[r2SCAN meta-GGA] Mg3IrAg2 (Cmmm): distance to the convex hull = 14 meV/atom, cohesive energy = 3.26 eV/atom, density of states at the Fermi level = 0.32 per eV per atom, Sommerfeld constant without mass enhancement = 4.50 mJ/(mol K²), density = 7.93 g/cm³, DFT+SOC formation energy = -0.252 eV/atom
[r2SCAN meta-GGA] MoSc2C3 (Pbam, no. 55): distance to the convex hull = 60 meV/atom, cohesive energy = 6.57 eV/atom, density of states at the Fermi level = 0.35 per eV per atom, Sommerfeld constant without mass enhancement = 4.98 mJ/(mol K²), density = 5.13 g/cm³
[r2SCAN meta-GGA] Al4Ga4Ca3 (Immm, no. 71): distance to the convex hull = 60 meV/atom, cohesive energy = 3.29 eV/atom, density of states at the Fermi level = 0.25 per eV per atom, Sommerfeld constant without mass enhancement = 6.5 mJ/(mol K²), density = 3.70 g/cm³
[r²SCAN+U] MnBa4Sb3O12 (Im-3m, no. 229): vibrational entropy at 50 K = 38 J/(mol K), vibrational entropy at 100 K = 142 J/(mol K), vibrational entropy at 200 K = 348 J/(mol K), vibrational entropy at 298 K = 508 J/(mol K), vibrational entropy at 600 K = 828 J/(mol K), vibrational entropy at 1000 K = 1076 J/(mol K)
[PBEsol+DMFT] Mn3P (I-4, no. 82), ε_[001] = -0.8%, uniaxial: coefficient of the T-linear term in the electronic heat capacity = 26.840 mJ/(mol K²) [observed: unstrained Mn3P (I-4): Sommerfeld coefficient 104 mJ/(mol K²)]
[r2SCAN meta-GGA] SrSnS3 (Cmcm): heat capacity Cv at 50 K = 32.5 J/(mol K), heat capacity Cv at 100 K = 73.5 J/(mol K), heat capacity Cv at 200 K = 106.5 J/(mol K), heat capacity Cv at 298 K = 116.0 J/(mol K), heat capacity Cv at 600 K = 122.5 J/(mol K), heat capacity Cv at 1000 K = 124.0 J/(mol K)
[r²SCAN+U] Sr2ErMoO6 (P21/c): vibrational entropy at 50 K = 19 J/(mol K), vibrational entropy at 100 K = 68 J/(mol K), vibrational entropy at 200 K = 163 J/(mol K), vibrational entropy at 298 K = 239 J/(mol K), vibrational entropy at 600 K = 395 J/(mol K), vibrational entropy at 1000 K = 518 J/(mol K)
[r2SCAN meta-GGA] GaZnLa2 (Fm-3m, no. 225): distance to the convex hull = 25 meV/atom, cohesive energy = 3.53 eV/atom, density of states at the Fermi level = 0.97 per eV per atom, Sommerfeld constant without mass enhancement = 9.12 mJ/(mol K²), density = 6.42 g/cm³
[r²SCAN, quasi-harmonic to first order, at constant pressure, with the electrons' part, if any] Ti4Au2N3 (P-3m1, no. 164): r2SCAN isobaric heat capacity at 300 K = 188.1 J/(mol K)
[r2SCAN meta-GGA] Zr7S12 (P-1, no. 2): distance to the convex hull = 10 meV/atom, cohesive energy = 5.79 eV/atom, density of states at the Fermi level = 0.34 per eV per atom, Sommerfeld constant without mass enhancement = 15.2 mJ/(mol K²), density = 4.05 g/cm³
[r2SCAN meta-GGA] CuLa3O2S3 (Pnma, no. 62): heat capacity Cv at 50 K = 54.0 J/(mol K), heat capacity Cv at 100 K = 121.5 J/(mol K), heat capacity Cv at 200 K = 182.7 J/(mol K), heat capacity Cv at 298 K = 202.5 J/(mol K), heat capacity Cv at 600 K = 218.7 J/(mol K), heat capacity Cv at 1000 K = 222.3 J/(mol K)
[r2SCAN meta-GGA] CaZrIr4Si4 (P4/mmm): distance to the convex hull = 7 meV/atom, cohesive energy = 6.51 eV/atom, density of states at the Fermi level = 0.21 per eV per atom, Sommerfeld constant without mass enhancement = 5.0 mJ/(mol K²), density = 10.49 g/cm³, DFT+SOC formation energy = -0.993 eV/atom
[r2SCAN meta-GGA] Co3TiB2 (P6/mmm, no. 191): distance to the convex hull = 189 meV/atom, cohesive energy = 5.58 eV/atom, density of states at the Fermi level = 0.44 per eV per atom, Sommerfeld constant without mass enhancement = 6.18 mJ/(mol K²), density = 7.10 g/cm³
[r²SCAN+rVV10] amorphous Ta52Ba19Ti17W12 oxide (remark: a learned potential made the glass): S_vib(300 K) = 2.61 k_B per atom, zero-point energy (ZPE) = 69.5 meV/atom
[PBEsol+DMFT] Y2Co2CIn2 (C2/m): coefficient of the T-linear term in the electronic heat capacity = 12.614 mJ/(mol K²)
[r2SCAN meta-GGA] Ag2AsO4 (Fddd): distance to the convex hull = 0.0 meV/atom, cohesive energy = 3.64 eV/atom, density of states at the Fermi level = 0.26 per eV per atom, Sommerfeld constant without mass enhancement = 4.27 mJ/(mol K²), density = 6.22 g/cm³
[PET-MAD, harmonic, on a structure that the potential relaxed and DFT didn't] ScAg2YO4 (Pbcm, no. 57): MLIP ratio of the top to the bottom of the first phonon gap (1 if gapless) = 1, EZP (ML potential) = 54.9 meV/atom, vibrational entropy at 298 K from a machine-learning potential = 199.2 J/(mol K)
[r2SCAN meta-GGA] RhNiLaAsP (P4/nmm, no. 129): distance to the convex hull = 86 meV/atom, cohesive energy = 5.13 eV/atom, density of states at the Fermi level = 0.31 per eV per atom, Sommerfeld constant without mass enhancement = 3.65 mJ/(mol K²), density = 8.03 g/cm³
[PBEsol+DMFT] MoTaCN (R3m, no. 160), lattice fixed to that of TaNbCN: coefficient of the T-linear term in the electronic heat capacity = 3.980 mJ/(mol K²)
[r2SCAN meta-GGA] NbPt5Zn (P4/mmm): distance to the convex hull = 57 meV/atom, cohesive energy = 5.78 eV/atom, density of states at the Fermi level = 0.33 per eV per atom, Sommerfeld constant without mass enhancement = 5.39 mJ/(mol K²), density = 16.88 g/cm³, DFT+SOC formation energy = -0.557 eV/atom
[r2SCAN meta-GGA] Au2PtCa2 (C2/m, no. 12): distance to the convex hull = 68 meV/atom, cohesive energy = 4.15 eV/atom, density of states at the Fermi level = 0.28 per eV per atom, Sommerfeld constant without mass enhancement = 3.30 mJ/(mol K²), density = 9.69 g/cm³, DFT+SOC formation energy = -0.797 eV/atom
[r²SCAN+rVV10] amorphous Al–La–Nb–O (20.7 at.% Al, 10.9 at.% La, 6 at.% Nb and 62.4 at.% O) (remark: a learned potential made the glass): S_vib(300 K) = 2.20 k_B per atom, zero-point energy (ZPE) = 76.3 meV/atom
[r²SCAN+rVV10] Bi5Au2Sr5 (C2/m, no. 12): distance to the convex hull = 32 meV/atom, cohesive energy = 3.40 eV/atom, density of states at the Fermi level = 0.36 per eV per atom, Sommerfeld constant without mass enhancement = 10.2 mJ/(mol K²), density = 7.96 g/cm³, DFT+SOC formation energy = -0.883 eV/atom
[r2SCAN meta-GGA] IrSrGe (P6_3/mmc, no. 194): distance to the convex hull = 48 meV/atom, cohesive energy = 4.90 eV/atom, density of states at the Fermi level = 0.57 per eV per atom, Sommerfeld constant without mass enhancement = 4.05 mJ/(mol K²), density = 8.25 g/cm³, DFT+SOC formation energy = -0.612 eV/atom